First-principles data

crystal	symmetry	system	method	remark	result	observed
nickel rhodium selenide NiRh2Se2	#72	-	r2SCAN	-	cell volume per atom 15.1 Å^3/atom	-
ordered AlAs0.5Sb0.5	#6	neutral Al_i defect, 24-atom supercell, referenced to the pure elements	revTPSS	doubtful: it includes the strain energy of another functional's geometry	E_f 2.38 eV	-
hafnium aluminum carbide Hf3Al3C5	#194	-	r²SCAN, from the Fermi surface	-	mean intraband plasma frequency 3.63 eV	-
UB2	P6/mmm	-	rev-vdW-DF2	-	formation enthalpy -0.60 eV atom⁻¹	formation enthalpy -164.43 kJ/mol, or -0.56807 eV/atom (298 K)
KGa3Cl8	C2/m	-	r²SCAN+rVV10 shifted to the HSE06 gap	-	E_onset (direct absorption, α = 1/μm) 5.14 eV; calculated offset of the absorption onset above the band gap 0.09 eV; E_onset (direct absorption, α = 10/μm) 5.22 eV; direct contribution to the absorption coefficient at 589 nm 0.00 per μm; maximum theoretical PV efficiency for a 0.5-micrometer-thick absorber (direct absorption only) 0.0 %	-
FrRb2TaO4	I-42m	+2% biaxial strain in the (001) plane, other dimensions held	DD-PBE0	-	calculated smallest direct gap 6.508 eV	-
lanthanum nickel fluoride LaNiF5	#15	-	r²SCAN+U	-	∂E_g/∂p 16.6 meV/GPa; calculated V(dE_g/dV) -1.35 eV; calculated slope of the minimum direct gap vs. ln(V/V_0) -1.54 eV; d ln μ/d ln V of the magnetic moment μ 0.02; incompressibility K 81.3 GPa	-
calcium yttrium zirconium nitride Ca3YZr2N6	#12	-	r2SCAN	-	cell volume per atom 13.8 Å^3/atom	-
baddeleyite-type HfO2	-	V_O-H_i complex	r2SCAN	the atom fills the vacancy	transition level ε(+3/+1) measured from the VBM 1.45 eV; transition level ε(+1/-1) measured from the VBM 4.36 eV	-
intermetallic VNiRhPd	#119	-	r²SCAN with spin–orbit coupling	-	V orbital magnetic moment (spin quantization axis along c) -0.018 Bohr magnetons; orbital contribution to the V magnetic moment with spins oriented along the a axis -0.010 Bohr magnetons; orbital contribution to the Ni magnetic moment with spins oriented along the a axis 0.038 Bohr magnetons	-
Al4NPAs2	#111	+2% equibiaxial strain in (001), other strain components zero	HSE06	-	lowest ω_opt(Γ) (< 0 if imaginary) 121.6 cm⁻¹	-
a-HfO2-SrO-Lu2O3 (molar ratio 67:24.9:8.1)	-	-	r²SCAN with HSE06's shift	a learned potential made the glass	calculated Tauc-plot optical bandgap 5.437 eV; index of refraction at 633 nm 1.998	-
P63/mmc MnSb(10-10) on P42/mmc PtS(101)	-	-	r²SCAN+rVV10 with HSE06 band edges	this method failed a lab check: a barrier's change between two metals on one substrate	Schottky barrier to the conduction band 0.749 eV; Schottky barrier to the valence band 0.817 eV	-
Pd2Al5	C2/c	-	r2SCAN	-	occupation n_4d per Pd atom 9.3; Pd 4d-band center vs. E_F (occupied states) -4.66 eV; occupation n_3p per Al atom 2.2; Al 3p-band center vs. E_F (occupied states) -4.25 eV	-
intermetallic BaNiSn2	#65	-	r2SCAN	-	mean Bader atomic volume of barium 27.1 Å³; mean Bader atomic volume of nickel 17.1 Å³; mean Bader atomic volume of tin 30.7 Å³	-
CsPbCl3(100) covered by CaS(100)	-	-	r²SCAN+rVV10	-	interface separation energy 0.671 J/m2; minimum distance across the interface d_min 2.83 Å; interfacial dipole -0.267 eV	-
Ba5Bi3O	Pnma	-	r2SCAN	-	cell volume per atom 40.8 Å^3/atom	-
(101) intermetallic ZrPd5In4 surface	#123	9.8 Å thick film	HSE06	doubtful: it includes the strain energy of another functional's geometry	surface energy σ 1.38 J/m2	-
HfTiMn2Ir2Al2	P-4m2	-	r2SCAN	-	formation energy relative to the convex hull 26 meV atom⁻¹; cohesion energy 5.59 eV atom⁻¹; crystal density 10.62 g/cc; formation enthalpy with spin-orbit coupling -0.727 eV atom⁻¹	-
terbium nickel germanide TbNiGe3	#65	-	r2SCAN	-	electronic DOS at the Fermi energy 0.25 per eV per atom	-
La5Pt2O12	C2/m	(001) surface, ending in LaO2 over 2 O	r2SCAN	-	electron work function 4.59 eV	-
strontium lanthanum manganese oxide Sr3LaMn4O12	#229	-	HSE06	-	calculated E_gap 0.00 eV	-
scandium aluminum selenide ScAlSe3	#40	-	r²SCAN+rVV10 and r²SCAN	-	⟨ħω_LO⟩ 38 meV	-
europium magnesium hydride EuMgH4	#36	-	r2SCAN	-	maximum phonon frequency 1463 cm⁻¹; highest longitudinal-optic mode frequency at the Brillouin zone centre 1430 cm⁻¹; arithmetic mean of the phonon frequencies 670 cm⁻¹; first-moment Debye temperature 1285 K; largest gap in the vibrational density of states (VDOS) 82 cm⁻¹; ZPVE 124.6 meV atom⁻¹	-
scheelite WSrO4	-	-1.5% uniaxial strain parallel to [110]	r2SCAN	without LO-TO splitting	highest optical phonon frequency at Γ 935 cm⁻¹	unstrained WSrO4 (I41/a): highest zone-centre phonon 921 cm⁻¹ (room-temperature Raman scattering)
intermetallic UV2	#227	-	r²SCAN+SOC	-	density of electronic states g(E) within roughly 0.2 eV on either side of the Fermi level 1.778 states/eV per atom	-
intermetallic HfZrPt	#123	-	r2SCAN	-	reflectivity for light of wavelength 450 nm 56 %; reflectivity for light of wavelength 550 nm 61 %; reflectivity for light of wavelength 633 nm 61 %; reflectivity for light of wavelength 650 nm 60 %	-
A15 V3Ir	Pm-3n	(100) surface, ending in half a plane of V over V2Ir	r2SCAN	-	electron work function 4.38 eV	-
ordered Sr0.5Ca0.5Al2O4	#44	temp. 300 K	r2SCAN	-	median free path ℓ of the phonons that carry heat 15 nm; κ-weighted median phonon speed 3.0 km s⁻¹; median relaxation time τ of the heat carriers 4.7 ps	-
NaBC2O6	C2	-	r2SCAN	-	formation enthalpy -1.82 eV atom⁻¹	-
K2CrCl5·H2O	Pnma	-	r²SCAN+U	-	gravimetric heat capacity at constant volume (298 K) 0.683 J g⁻¹ K⁻¹	-
Ca3Cu2Zn2P4	P-3m1	-	r²SCAN with spin–orbit coupling	The undoped crystal's own electrons and holes change the coefficient by 10 μV/K or more up to 10¹⁸ per cm³ at 300 K, up to 10¹⁹ at 600 K and up to 10²⁰ at 900 K, and the second set's often at heavier doping and lower temperature too. Those values hang on the gap, and on giving electrons and holes the same relaxation time. r2SCAN usually makes a gap too narrow. HSE06 gives these bands a gap of 0.64 eV	intrinsic σ/τ along the a axis at 300 K 0.14 ×10¹⁸ per Ω m s; intrinsic σ/τ along the a axis at 600 K 2.1 ×10¹⁸ per Ω m s; intrinsic σ/τ along the a axis at 900 K 6.3 ×10¹⁸ per Ω m s; relaxation-time-normalized electrical conductivity of the undoped crystal parallel to the c axis at 300 K 0.037 ×10¹⁸ per Ω m s; relaxation-time-normalized electrical conductivity of the undoped crystal parallel to the c axis at 600 K 0.43 ×10¹⁸ per Ω m s; relaxation-time-normalized electrical conductivity of the undoped crystal parallel to the c axis at 900 K 1.0 ×10¹⁸ per Ω m s	-